## Sc3RuRh2 (P-3m1)
PBEsol results
calculated energy gap: 0.00 eV

## O4SeSiTb2 (Pbcm)
HSE06 results
remark: 4f levels left out
calculated energy gap: 3.71 eV

## O6Ru2Sr (P-31m)
HSE06 results
calculated energy gap: 2.35 eV
lab value: band gap = 0.4 eV (single crystal, 10 K, Ru L3 RIXS)

## GeNi2SbTi2 (I-42d)
r²SCAN results
calculated energy gap: 0.00 eV

## MgTe (Fm-3m)
M06-SX results
calculated energy gap: 1.29 eV
lab value: MgTe (phase not stated): band gap = 3.49 eV

## As3Cd2Ge2P (C2)
DD-r2SCANH with spin-orbit coupling results
calculated energy gap: 0.66 eV

## Ca3N2Si2 (P21/m)
HSE06 results
calculated energy gap: 0.00 eV

## AlAs3In3P (Cm)
PBEsol results
calculated energy gap: 0.00 eV

## Al3PSb2 (I-4m2), -1% biaxial strain in the (110) plane
TASK results
calculated energy gap: 1.78 eV

## Pb5S3Te2 (C2/m)
HSE06 results
calculated energy gap: 0.95 eV

## C12H12AlCl2N (P21)
HSE06 results
calculated energy gap: 3.93 eV

## CuGaS1.25Se0.75 (I-42d), random alloy
HSE06 results
calculated energy gap: 1.81 eV

## CdBr2·2H2O (C2/m)
HSE06 results
calculated energy gap: 4.32 eV

## TlSe-type InGaTe2 (I4/mcm)
HSE06 results
calculated energy gap: 0.22 eV

## As2Na3ScSe6 (C2/m)
HSE06 results
calculated energy gap: 2.05 eV

## AgAsCu2O4 (P-1)
r2SCAN+rVV10 results
calculated energy gap: 0.00 eV